Calculations on orthorhombic Sc-Rh-Co-Cd compound ScRhCoCd (space group Imm2, No. 44) with HSE12s yield a net magnetization of 0.4 μ_B/atom.

Calculations on trigonal ordered Cs₃TeSe₀.₅S₀.₅ (space group P3, No. 143) with PBEsol yield a V/N of 45 Å³/atom.

With r2SCAN, we obtain for cubic Li-Mg-Cu-Sn compound Li₁₅MgCu₈Sn₈ (space group F-43m, No. 216) a spectral width of the transparent region above the lowest plasmon frequency of 0.32 eV, a width of the photon-energy interval showing hyperbolic behaviour of 0.00 eV, a C* value in CIELAB colour space of 56, a lightness in CIE L*a*b* colour space of 49, a CIE a* of 50 and a colour coordinate b* of -27.

Calculations on a neutral Cu monovacancy (V(Cu)) in tetragonal Cu₂InBS₄ (space group I-4, No. 82) (Wyckoff 2c, x = 0, y = 0.5, z = 0.25, copper-rich) with r2SCAN yield an energy of formation with atoms fixed at their unrelaxed positions of 0.71 eV.

Calculations on C4H32Ca3O26P2 (space group P-1) with r2SCAN+rVV10 yield a V/N of 9 Å³/atom. In experiments on it, the volume is 8.93 Å³/atom (150 K, diffraction).

Calculations on monoclinic Pd₈Si₂Sb (space group C2/m, No. 12) with r2SCAN yield a reflectance (λ = 450 nm) of 50 %, a reflectance (λ = 550 nm) of 54 %, a reflectance (λ = 633 nm) of 55 % and a reflectance (λ = 650 nm) of 56 %.

With r2SCAN, we obtain for tetragonal CeAgNSe (space group P4/nmm, No. 129) a magnitude of the N quadrupole coupling constant of 0.221 MHz, a frequency of the uppermost N NQR line of 0.165 MHz, a zz component of the Se electric-field-gradient tensor in its principal axis system of 12.0 ×10²¹ V/m² and a (V_xx − V_yy)/V_zz at the Se site of 0.00.

With r2SCAN+U, we obtain for Fe2O(PO4) (space group Pnma) a zz component of the P electric-field-gradient tensor in its principal axis system of -1.25 ×10²¹ V/m² and a (V_xx − V_yy)/V_zz at the P site of 0.33.

With r2SCAN, we obtain for trigonal V₈Al₄CN₃ (space group P-3m1, No. 164) a product of resistivity and electron mean free path along the least favourable axis of 102 ×10⁻¹⁶ Ω m².

Calculations on tetragonal Mg-Au-Ga compound Mg₅Au₄Ga₄ (space group I4/m, No. 87) with r2SCAN yield an Au 5d electron count per atom (filled states) of 9.7, an occupied Au 5d band center relative to the Fermi level of -5.46 eV, a Ga 4s electron count per atom (filled states) of 1.4, an occupied Ga 4s band center relative to the Fermi level of -6.14 eV, a Ga 4p electron count per atom (filled states) of 2.5 and an occupied Ga 4p band center relative to the Fermi level of -4.11 eV.

With r2SCAN, we obtain for tetragonal Ti-Cu-Al compound Ti₃Cu₂Al (space group P4/mmm, No. 123) a shear modulus of elasticity of 64.9 GPa, an E-modulus of 167 GPa, a Poisson ratio (ν) of 0.28, a crystallographic density D_x of 5.54 g/cm^3, a bulk modulus (K) of 128 GPa and a universal anisotropy factor A_U of 0.91.

Calculations on trigonal RaSr₂P₂ (radium strontium phosphide) (space group P-3m1, No. 164) with r2SCAN+rVV10 yield a V/N of 35 Å³/atom.

Calculations on orthorhombic TaCuSi (tantalum copper silicide) (space group Pnma, No. 62) with r2SCAN yield a V/N of 14 Å³/atom.

With HSE06 with spin–orbit coupling, we obtain for BiRuTe (space group P21/c) an intrinsic Seebeck coefficient at 600 K of 116 μV/K and an intrinsic Seebeck coefficient at 900 K of 103 μV/K.

With r2SCAN+rVV10, we obtain for tetragonal Mn-Fe-Pt-Pd compound MnFe₂Pt₂Pd₅ (space group P4mm, No. 99) a calculated band gap E_g of 0.0 eV.

With r2SCAN, we obtain for the (100) surface of CaSnF6 (space group Fm-3m) (ending in F over CaSnF4) a filled surface-state position with respect to the VB maximum of 0.78 eV and a mean in-plane tensile surface stress of 0.4 N/m.

Calculations on tetragonal Ga₄SnSb₂Se (space group I-42m, No. 121) with HSE06 yield a calculated minimum direct band gap of 0.67 eV.

With evGW0@PBEsol, we obtain for orthorhombic MgZn₅S₆ (magnesium zinc sulfide) (space group C222, No. 21) ([001] axis strained uniaxially by -1%) a calculated direct band gap of 3.720 eV and a median energy of optical excitations of 7.834 eV.

With r2SCAN+rVV10, we obtain for SiSe (space group Cmc21) a V/N of 24 Å³/atom.

With LDA, we obtain for Ti4Ni2O (space group Fd-3m) a net magnetization of 0.0 μ_B/atom.

Calculations on YB₂/BAs(001) with r2SCAN yield an interfacial energy σ of 1.16 J m-2.

With r2SCAN+rVV10 with HSE06 band edges, we obtain for Tb at the Cd position (Tb(Cd)) in rhombohedral CdInAsS (space group R3m, No. 160) (in the growth environment that most promotes this defect) a formation energy in the +1 charge state with the Fermi level at the valence band maximum of 0.66 eV and a formation energy in the 0 charge state with the Fermi level at the valence band maximum of 1.57 eV.

With HSE06, we obtain for monoclinic RbLiSnSe₃ (rubidium lithium tin selenide) (space group P2₁/m, No. 11) a calculated band gap E_g of 1.5 eV.

Calculations on trigonal LiMg₂AsI₂ (space group P-3m1, No. 164) with r2SCAN+rVV10 yield a crystallographic density D_x of 3.81 g/cm^3, an E_compound − E_competing phases of 33 meV per atom and a cohesive energy E_c of 2.92 eV/atom.